Simulation summary

BaAg2GeSe4 (space group No. 23) by r2SCAN with spin-orbit coupling => spin splitting at the valence edge in r2SCAN 1 meV, Rashba coefficient of the valence edge in r2SCAN 0.06 eV Å, share of the valence edge's spins on one axis in r2SCAN 99 %, overall share of the valence edge's spins on one axis in r2SCAN 99 %, spin splitting at the conduction edge in r2SCAN 1 meV
MgRh2O4 (space group No. 10), temperature: 300, grain: 20 by r²SCAN => lattice thermal conductivity in its best direction at 300 K by the Boltzmann equation in r2SCAN 26.88 W/(m K), mean lattice thermal conductivity with one isotope of each element at 300 K by the Boltzmann equation in r2SCAN 18.89 W/(m K), share of the heat-carrying phonons' scattering that is by four-phonon collisions at 300 K by the Boltzmann equation in r2SCAN 7 %, free path beyond which half of the heat is carried at 300 K by the Boltzmann equation in r2SCAN 30.2 nm
PtCoO2 (space group R-3m), (11-20) surface, 8.4 Å film by r²SCAN => mean distance to the nearest neighbour 1.908 Å, distance between the film's outermost nuclei 7.089 Å, shortest distance between two atoms 1.863 Å
Ta3Co (space group No. 223) by GGA-PBE => net magnetic moment 0.00 μB per atom
BaNiCuP2 (space group No. 119) by r²SCAN => shear modulus 39 GPa, Young's modulus 100 GPa
Li5Al3Si2P2 (space group P-4m2) by HSE06 => net magnetic moment 0.00 μB per atom
PbBi2Po2Te2 (space group No. 166) by r²SCAN => electronic permittivity 32.31
cubic CaMn7O12 by derived from a Pourbaix diagram (r2SCAN, with tabulated energies of ions and oxides) => largest driving force per Mn atom to decompose in water at pH 14 from 0.6 to 1.5 V 1.01 eV